Simulation summary

r2SCAN run on ordered Mn₃In₀.₅Ga₀.₅C in Fm-3m, cubic finished: mean atomic volume = 13.0 Å^3/atom
r2SCAN+rVV10 run on americium(III) oxybromide in P4/nmm, tetragonal finished: mean atomic volume = 20.6 Å^3/atom; vs experiment: volume = 20.20 Å³/atom (diffraction)
r2SCAN run on MgHf₃Fe₈ in R3m, rhombohedral finished: mean atomic volume = 14.3 Å^3/atom
r2SCAN run on La₈CoNi₂Ru in P2/m, monoclinic finished: mean atomic volume = 30.8 Å^3/atom